First-principles data

Mn3B7O13Br [F-43c], spins parallel by LDA => mean atomic volume 9.2 Å^3/atom [observed: Mn3B7O13Br (Pca21): volume 9.70 Å³/atom (diffraction)]
NaCa4Ti4NbSi5O25 [P1, triclinic] by r2SCAN+U => mean atomic volume 11.7 Å^3/atom
Ba2YLuO5 [P1, triclinic] by MACE-MPA-0 (machine-learned potential) => mean atomic volume 18.7 Å^3/atom
HfNb2Rh6Zn3 [Immm, orthorhombic] by GGA-PBEsol => mean atomic volume 14.6 Å^3/atom
TlPu2O2 [I4/mmm, tetragonal] by r²SCAN => mean atomic volume 20.8 Å^3/atom
NbI5Br [Cm, monoclinic] by r2SCAN+rVV10 => mean atomic volume 44.2 Å^3/atom
C16H17NO2S [P-1, triclinic] by r2SCAN+rVV10 => mean atomic volume 9.0 Å^3/atom
Ti4NbZn [C2/m] by r²SCAN => mean atomic volume 16.6 Å^3/atom